optB88-vdW run on A-type La2O3 finished: average volume per atom = 16 Å3/atom [experiment: La2O3 (Ia-3): volume = 18.62 Å³/atom (diffraction)]
r2SCAN+U run on Mn3Cr3Sb2O16 in Cm finished: average volume per atom = 11 Å3/atom
r2SCAN+rVV10 run on Cs3Rb2InBr6 in #12 finished: energy above hull (E_hull) = 48 meV per atom, atomisation energy per atom = 3.07 eV atom⁻¹, volumetric mass density = 3.79 g/cm³
r2SCAN with HSE06 band edges run on CsNaTiO3 in Cmcm, Mg on Na's site (remark: further charges may be stable) finished: full width at half maximum of the emission band at 300 K for hole capture at charge 0 = 0.66 eV
r2SCAN run on Y2NiRh3As4 in #115 finished: electron occupation of the 4s subshell per arsenic atom = 1.6, band center ε_4s − EF of occupied As states = -12.13 eV, electron occupation of the 4p subshell per arsenic atom = 3.6, band center ε_4p − EF of occupied As states = -4.53 eV
HSE06 + spin-orbit coupling run on Li3As in P63/mmc, holes finished: max. power factor/τ (Seebeck magnitude ≥ 100 μV/K, T = 300 K) = 4.3 ×10¹⁰ W/(m K² s), max. power factor/τ (Seebeck magnitude ≥ 100 μV/K, T = 600 K) = 23 ×10¹⁰ W/(m K² s)
r2SCAN+U+rVV10 run on CsCuCl3 in #15 finished: energy above hull (E_hull) = 0.0 meV per atom, volumetric mass density = 3.82 g/cm³
r2SCAN run on CaAuAgGe2 in #22 finished: average volume per atom = 20 Å3/atom
r2SCAN run on ZrTiO4 in C2/m finished: enthalpy of formation = -3.5 eV atom⁻¹ [experiment: ZrTiO4 (orthorhombic alpha-PbO2 type, disordered, Pbcn): formation enthalpy = -2015 kJ/mol (powder, 298 K, oxide-melt solution calorimetry with tabulated oxide enthalpies)]
r2SCAN + spin-orbit coupling run on SrZnSbF in P4/nmm finished: Eg (r2SCAN+SOC) = 0.00 eV
PBE0-1/3 run on CaO2 in Immm finished: calculated direct gap Eg,dir = 6.354 eV
r2SCAN run on Sc4IrZn in #216 finished: nearest-neighbour bond length d(Sc–Ir) = 2.63 angstrom, dNN(Zn–Zn) = 2.81 angstrom, nearest-neighbour bond length d(Sc–Zn) = 2.97 angstrom